Within r²SCAN+rVV10, Dy2GeI2 (space group P-3m1, no. 164) (remark: 4f levels left out) is found to have an E_hull of 0.0 meV per atom, a calculated density of 6.71 g/cm^3 and a DFT+SOC formation energy of -1.423 eV atom⁻¹.
AgCd2AlO4 (space group I-42m) was studied in derived from HSE06, and from the study of doping limits (r²SCAN, against HSE06's band edges), where its energy difference between the n-type and p-type doping limits equals 0.50 eV.
C14H17BrN2 (space group P21, no. 4) was studied in r²SCAN+rVV10, where its average volume of carbon atoms by Bader partitioning equals 10.8 Å^3, its average volume of hydrogen atoms by Bader partitioning equals 5.8 Å^3, its average volume of nitrogen atoms by Bader partitioning equals 13.3 Å^3 and its average volume of bromine atoms by Bader partitioning equals 38.7 Å^3.
Within r2SCAN meta-GGA, Ti6PtSn (space group Pm-3) is found to have a mean combined spin moment of each Ti atom and the polarization it induces of 0.08 μB.
A freestanding sheet of IrNi3Se8 (space group P-3m1, no. 164) (3 layers thick) was studied in rVV10, where its cleaving energy equals 0.73 J/m2.
Ba4Sb2SiS11 (space group Cmc21, no. 36) was studied in r²SCAN+rVV10, where its conduction-band effective mass equals 1.30 m0.
Within HSE06 hybrid DFT, a complex of C incorporated on the O sublattice and Ge incorporated on the Zr sublattice (C_{O}–Ge_{Zr}) in monoclinic ZrO2 is found to have a metastable transition level (5+/4+) above E_v of 0.56 eV, a metastable transition level (5+/4+) below E_c of 4.65 eV, a metastable transition level (4+/3+) above E_v of 2.77 eV, a metastable transition level (4+/3+) below E_c of 2.44 eV, a metastable triple donor level (3+/2+) above E_v of 2.24 eV and a metastable triple donor level (3+/2+) below E_c of 2.97 eV.
Within DFT-LDA, VSi2 (space group I4/mmm) is found to have an average volume per atom of 12.3 Å³ per atom. In the lab, VSi2 (P6422) shows a volume of 12.82 Å³/atom (diffraction).